compound & space group & system & method & remark & result & lab value \\
\hline
scandium indium silicide Sc5In2Si & #140 & - & r²SCAN & - & Bader volume averaged over Sc sites 13.8 Å³; Bader volume averaged over In sites 38.6 Å³; Bader volume averaged over Si sites 27.8 Å³ & - \\
C20H28NiS6 & #2 & - & r2SCAN+rVV10 & - & formation enthalpy -0.10 eV atom⁻¹ & - \\
3C-SiC & #216 & C-site Gd & DD-RSH-CAM & further charges may be stable; 4f levels left out & (2+/3+) charge transition level above the VBM 1.21 eV; (2+/3+) charge transition level below the CBM 1.24 eV; (1+/2+) charge transition level above the VBM 1.71 eV; (1+/2+) charge transition level below the CBM 0.74 eV & - \\
lanthanum gallium telluride La5Ga2Te & #140 & - & r²SCAN & - & inverse volume compressibility 41.3 GPa & - \\
Ba5Bi2O2 & P4/mmm & - & r2SCAN+rVV10 & - & energy offset between the first and second valence bands 0.00 eV & - \\
cesium lutetium copper selenide CsLu2Cu3Se5 & #63 & - & r²SCAN & - & atomic volume 23.1 Å³/atom & volume 23.17 Å³/atom (diffraction) \\
γ-LiBO2 & - & - & HSE & - & theoretical smallest direct gap 9.30 eV; volumetric mass density 2.91 g cm⁻³; energy relative to the most stable decomposition products -19 meV per atom & LiBO2 (P21/c): optical gap 7.56 eV (vacuum-UV transmission cutoff), density 2.18 g/cm³ \\
potassium tantalum fluoride K2TaF7 & #62 & - & r2SCAN shifted to the HSE06 gap & - & index of refraction for a-polarized light (589 nm) 1.46; refractive index at 589 nm for light polarized along b 1.47; real part of the refractive index for E ∥ c at 589 nm 1.46 & K2TaF7 (P21/c): refractive index 1.417 (single crystal, at 589 nm, middle principal value) \\
barium copper ruthenium fluoride BaCuRuF7 & #9 & - & r²SCAN & - & formation energy relative to the convex hull 39 meV per atom; E_coh 4.42 eV atom⁻¹; volumetric mass density 5.40 g cm⁻³ & - \\
Pb3O4 & Pbam & (010) surface, ending in Pb (out of PbO) over O (out of PbO) and O, from the bulk band edges & HSE & - & E_vac − E_CBM 2.64 eV & - \\
In1 P2 Se6 Tl1 & #2 & - & r2SCAN+rVV10 & - & C45 2.9 GPa; C46 1.2 GPa; C56 -1.3 GPa & - \\
ScSbSe3 & P21/m & - & PET-OMat-S+D3(BJ) (machine-learned potential) & - & formation enthalpy -0.98 eV atom⁻¹ & - \\
Cu3HgZn2InSiTe8 & P-4 & temperature: 300 & Boltzmann equation in PET-MAD, on a structure that the potential relaxed and DFT didn't & - & fractional contribution of the wave-like channel to κph at T = 300 K from the BTE using a machine-learning potential (MLP) 3.26 %; fraction of the scattering of heat-carrying phonons arising from four-phonon (4ph) processes at 300 K in a Boltzmann transport calculation with a machine learning interatomic potential (MLIP) 15.6 %; thermal-conductivity-weighted median phonon mean free path at 300 K from the BTE with a machine-learning interatomic potential 102.7 nm; a-axis lattice thermal conductivity at 300 K (BTE, machine-learned potential) 3.22 W m⁻¹ K⁻¹; κL along b at 300 K (BTE, MLIP) 3.22 W m⁻¹ K⁻¹; κph ∥ c (300 K, BTE, ML potential) 2.67 W m⁻¹ K⁻¹ & - \\
barium platinum gallium germanide Ba2Pt6GaGe & #166 & - & r²SCAN & - & electric field gradient (EFG) Vzz at barium nuclei -7.76 ×10²¹ V/m²; electric field gradient asymmetry η at the barium nucleus 0.00; absolute value of eQV_zz/h at the barium nucleus 44.3 MHz; highest Ba NQR frequency 22.1 MHz; electric field gradient (EFG) Vzz at gallium nuclei -12.3 ×10²¹ V/m²; electric field gradient asymmetry η at the gallium nucleus 0.00 & - \\
HfNb2WC4 & Cm & - & vdW-DF2 & - & DOS within ~0.4 eV of EF 0.378 states/eV per atom & - \\
intermetallic Pt5AuZn4 & #123 & - & r²SCAN & - & occupation n_5d per Pt atom 9.3; occupied Pt 5d band center relative to the Fermi level -3.18 eV; occupation n_5d per Au atom 9.7; occupied Au 5d band center relative to the Fermi level -4.12 eV; occupation n_3d per Zn atom 10; occupied Zn 3d band center relative to the Fermi level -7.33 eV & - \\
L12 TiIr3 & Pm-3m & (111) surface, 6.6 Å film & PET-MAD-S 1.6 (machine-learned potential) & - & surface energy 2.90 J/m² & - \\
szomolnokite (FeSO4·H2O) & C2/c & - & vdW-DF-cx, Reuss's bound, as under hydrostatic pressure & - & bulk modulus B 47 GPa & bulk modulus 45.2 GPa (high-pressure XRD) \\
bismuth ruthenium oxide BiRu2O7 & #24 & - & r²SCAN & - & atomic volume 13.2 Å³/atom & - \\
Cs2MgPu2Se6 & C2/m & - & r2SCAN+rVV10 & - & atomic volume 33.6 Å³/atom & - \\
barium iron rhodium oxide Ba4FeRh2O9 & #150 & - & r2SCAN+U & - & net magnetization 0.12 μB/atom & - \\
intermetallic Ca2Pt3Au4 & #69 & - & HSE & - & theoretical band gap 0.00 eV & - \\
YBi2FeO6 & R3 & - & r2SCAN+U & - & electron effective mass 29.00 m_e & - \\
Sb6STe8 & Cm & sheet, 2 layers & PET-OMAD-S+D3(BJ) (machine-learned potential) & - & cleaving energy 0.78 J/m² & - \\